Simulation summary

SeO2Cl2 in Fdd2, 2 GPa | TASK | calculated smallest direct gap: 3.340 eV
InBNP in P3m1, 10 GPa | PBEsol0 | calculated smallest direct gap: 1.569 eV
In4Al3Sb7 in R3m, R3m ordered phase, 43% dissimilar pairs | PBEsol | calculated smallest direct gap: 0.262 eV
Sr2PtH4 in I4/mmm | WC | calculated smallest direct gap: 1.214 eV
La4N2S3 in C2/c, -1.5% uniaxial strain along [010] | HSE06 | calculated smallest direct gap: 2.693 eV
CdI2-type GeI2 in P-3m1, -0.75% (0001) biaxial strain | LDA | calculated smallest direct gap: 1.754 eV; vs measured: unstrained GeI2 (P-3m1): band gap 2.59 eV (optical measurement)
Ga2AlN3 in I-4m2 | LAK | calculated smallest direct gap: 3.148 eV; vs measured: Ga2AlN3 (alloy, P63mc): band gap 4.09 eV (film, photoluminescence peak)
YHAt2 in P63/mmc | DSH | calculated smallest direct gap: 4.111 eV